| Formula | Space group | Functional | Remark | Heat of formation [eV/atom] | expt. |
|---|---|---|---|---|---|
| AgAu5In | Cm | DFT (PBEsol) | - | -0.10 | - |
| MgCdSi2P4 | I-42m | DFT (r2SCAN) | - | -0.32 | - |
| Cs4In3AlSi2P8 | C2 | r²SCAN+rVV10 | - | -0.55 | - |
| Sc4PtTe | Pnma | DFT (r2SCAN) | - | -0.98 | - |
| 1T-TaTe2 | P-3m1 | SevenNet-0 (machine-learned potential) | doubtful: it includes the strain energy of another functional's geometry | -0.38 | - |
| CuPtSbS2 | Cmc21 | DFT (r2SCAN) | - | -0.46 | - |
| cubic MoF6 | Im-3m | r²SCAN+D4 | - | -2.66 | - |
| Cu3Se2 | R32 | LAK | doubtful: it includes the strain energy of another functional's geometry | -0.16 | Cu3Se2 (P-421m): formation enthalpy -94.6 kJ/mol (powder, 298.15 K, EMF) |